{"formula": "ScIn(AsO4)2(100) surface", "sg": "I-4m2, tetragonal", "case": "terminated by 2 O, with ScInAs2O4 beneath, from the bulk band edges", "xc": "r2SCAN meta-GGA", "surface electron affinity [eV]": 4.8}
{"formula": "SrMgAsF(101) surface", "sg": "P4/nmm, tetragonal", "case": "As-terminated, with MgF beneath, from the bulk band edges", "xc": "r2SCAN meta-GGA", "surface electron affinity [eV]": 3.2}
{"formula": "SrFe2(P2O7)2", "sg": "P-1", "case": "(001) surface, ending in half a plane of SrFe over O, from the bulk band edges", "xc": "r2SCAN+U", "surface electron affinity [eV]": 3.6}
{"formula": "Ba2GaSbS5", "sg": "Pnma", "case": "(010) surface, ending in Ba over S, from the bulk band edges", "xc": "r2SCAN+rVV10", "surface electron affinity [eV]": 1.4}
{"formula": "double perovskite Sr2CaMoO6(10-1) surface", "case": "O-terminated, with O and O beneath, from the bulk band edges", "xc": "r2SCAN meta-GGA", "surface electron affinity [eV]": 3.5}
{"formula": "juangodoyite Na2Cu(CO3)2(001) surface", "sg": "P21/c, monoclinic", "case": "NaO-terminated, with CO beneath, from the bulk band edges", "xc": "r2SCAN meta-GGA", "surface electron affinity [eV]": 4.4}
{"formula": "Cd3S2Te(100) surface", "sg": "Imm2, orthorhombic", "case": "6.4 Å thick layer", "xc": "DFT (PBEsol)", "surface electron affinity [eV]": 4.0}
{"formula": "Cu2FeSiSe4(001) surface", "sg": "I-42m, tetragonal", "case": "terminated by a half layer of Cu, with 2 Se beneath, from the bulk band edges", "xc": "HSE06 hybrid DFT", "surface electron affinity [eV]": 3.3}
{"formula": "Sn6SiO8(100) surface", "sg": "F-43m, cubic", "case": "terminated by 2 O, with Sn beneath, from the bulk band edges", "xc": "r2SCAN meta-GGA", "surface electron affinity [eV]": 3.6}
{"formula": "MgZn4O5", "sg": "Immm", "case": "(010) surface, 6.4 Å film", "measured": "Zn0.8Mg0.2O (P63mc): surface electron affinity = 3.7 eV (film, UPS and UV-vis Tauc gap)", "xc": "DFT-LDA", "remark": "doubtful: the cell isn't fully relaxed", "surface electron affinity [eV]": 4.1}
{"formula": "AlCr5Se8(311) surface", "sg": "F-43m, cubic", "case": "terminated by Cr (out of 3 Cr), with 2 Se (out of 3 Se) and Cr beneath, from the bulk band edges", "xc": "HSE06 hybrid DFT", "surface electron affinity [eV]": 3.9}
{"formula": "tin(IV) oxide(001) surface", "sg": "Fd-3m, cubic", "case": "4.5 Å thick layer", "measured": "SnO2 (P42/mnm): surface electron affinity = 5 eV", "xc": "DFT (PBEsol)", "surface electron affinity [eV]": 5.1}
{"formula": "Ta2Co2AlSb(101) surface", "sg": "I-42d, tetragonal", "case": "terminated by a half layer of Co, with TaSb, Co and TaAl beneath, from the bulk band edges", "xc": "HSE06 hybrid DFT", "surface electron affinity [eV]": 3.4}
{"formula": "Cu2CdSiTeS3(111) surface", "sg": "Cm, monoclinic", "case": "S-terminated, with Si beneath, from the bulk band edges", "xc": "HSE06 hybrid DFT", "surface electron affinity [eV]": 3.9}
{"formula": "CaBiO3(11-20) surface", "sg": "R3, rhombohedral", "case": "terminated by 2 O, with O beneath, from the bulk band edges", "xc": "r2SCAN meta-GGA", "surface electron affinity [eV]": 4.4}
{"formula": "ordered CdTe0.75Se0.25(110) surface", "sg": "P-43m, cubic", "case": "Cd-terminated, with 2 Te beneath, from the bulk band edges", "xc": "r2SCAN+rVV10", "surface electron affinity [eV]": 4.6}
{"formula": "InBiS2(010) surface", "sg": "C2/m, monoclinic", "case": "3.7 Å thick layer", "xc": "HISS", "remark": "doubtful: this k-mesh is coarse for a metal", "surface electron affinity [eV]": 4.7}
{"formula": "GST-124", "case": "two-dimensional crystal, uniaxially strained by +1% along a shortest lattice vector", "xc": "r2SCAN meta-GGA", "remark": "doubtful: the k-points may have missed a band edge, or a crossing of bands", "electron affinity [eV]": 4.7}
{"formula": "ordered Hg0.5Cd0.5S(100) surface", "sg": "Pmn21, orthorhombic", "case": "HgCdS2-terminated, with HgCdS2 beneath, from the bulk band edges", "xc": "HSE06 hybrid DFT", "surface electron affinity [eV]": 4.9}
{"formula": "InSe", "sg": "Pnnm", "case": "(110) surface, ending in Se over Se and In, from the bulk band edges", "measured": "InSe (layered, R3m): surface electron affinity = 4.45 eV (few layers)", "xc": "r2SCAN+rVV10", "surface electron affinity [eV]": 4.7}
{"formula": "Ga2NP(110) surface", "sg": "Pmc21, orthorhombic", "case": "12.1 Å thick layer", "xc": "r2SCAN meta-GGA", "surface electron affinity [eV]": 4.0}
{"formula": "ZnAs2", "sg": "P21/c", "case": "(001) surface, ending in ZnAs over ZnAs and 2 As, from the bulk band edges", "xc": "HSE06 hybrid DFT", "surface electron affinity [eV]": 3.9}
{"formula": "ordered Hf0.875Ti0.125O2(111) surface", "sg": "P-1, triclinic", "case": "terminated by 4 O, with 4 O and 4 O beneath, from the bulk band edges", "xc": "r2SCAN meta-GGA", "surface electron affinity [eV]": 3.9}
{"formula": "Sr3MnSi2O8(0001) surface", "sg": "P-3m1, trigonal", "case": "O-terminated, with a half layer of Sr and Si beneath, from the bulk band edges", "xc": "HSE06 hybrid DFT", "surface electron affinity [eV]": 1.0}
{"formula": "C16H14N2O4Pb", "sg": "C2/c", "case": "(010) surface, ending in 2 O over 2 H, from the bulk band edges", "xc": "HSE06 hybrid DFT", "surface electron affinity [eV]": 3.6}
{"formula": "LaCuZr2N4(100) surface", "sg": "Cmcm, orthorhombic", "case": "LaCuZr2N4-terminated, with LaCuZr2N4 beneath, from the bulk band edges", "xc": "r2SCAN meta-GGA", "surface electron affinity [eV]": 3.0}
{"formula": "In3SbS6(101) surface", "sg": "P21/m, monoclinic", "case": "terminated by a half layer of Sb, with 3 S beneath, from the bulk band edges", "xc": "HSE06 hybrid DFT", "surface electron affinity [eV]": 3.8}
{"formula": "rubidium iodate(11-20) surface", "sg": "R3m, rhombohedral", "case": "O-terminated, with RbIO beneath, from the bulk band edges", "xc": "r2SCAN meta-GGA", "surface electron affinity [eV]": 2.9}
{"formula": "lithium metaplumbate", "case": "(010)-oriented film, thickness ≈ 14 Å, Zr substituted for the outermost Pb", "xc": "r2SCAN meta-GGA", "electron affinity [eV]": 4.8}
{"formula": "YWO4(131) surface", "sg": "Cmmm, orthorhombic", "case": "O-terminated, with YWO2 beneath, from the bulk band edges", "xc": "HSE06 hybrid DFT", "surface electron affinity [eV]": 3.1}
{"formula": "Y2CBr2", "sg": "R-3m, rhombohedral", "case": "two-dimensional crystal, thickness 1 layer", "xc": "optB88-vdW", "surface electron affinity [eV]": 5.2}
{"formula": "CuTi2O2(PO4)2(10-2) surface", "sg": "P21/c, monoclinic", "case": "O-terminated, with O and Ti beneath, from the bulk band edges", "xc": "r2SCAN meta-GGA", "surface electron affinity [eV]": 5.6}